Calculated properties

In2Bi in P63/mmc
functional: DFT-HSE06
calculated bandgap: 0.00 eV

Ca4In5La in P4/mmm
functional: DFT-r2SCAN
calculated bandgap: 0.00 eV

YCu2F6 in C2/m
functional: DFT-HSE06
calculated bandgap: 0.00 eV

BaCa2F8Zn in P-1
functional: DFT-HSE06
calculated bandgap: 7.45 eV

LuSe8V2Y in I-4, +1.5% biaxial strain in (001), no Poisson relaxation
functional: DFT-HSE06
calculated bandgap: 0.91 eV

lead oxymolybdate in C2/m
functional: DFT-HSE06
calculated bandgap: 3.78 eV
measured: band gap = 4.25 eV (single crystal, optical absorption edge)

Ga2GeNi3 in P-6m2
functional: DFT-r2SCAN
calculated bandgap: 0.00 eV

ZrV2C2 in Immm
functional: DFT-PBEsol
calculated bandgap: 0.00 eV

LiLuSTe in P3m1
functional: DFT-HSE06
calculated bandgap: 2.45 eV

As2HfNi7 in I4/mmm
functional: DFT-r2SCAN
calculated bandgap: 0.00 eV

FeNiScZr in P4mm
functional: DFT-r2SCAN
calculated bandgap: 0.00 eV

PdGaF5 in Immm
functional: DFT-HSE06
calculated bandgap: 3.39 eV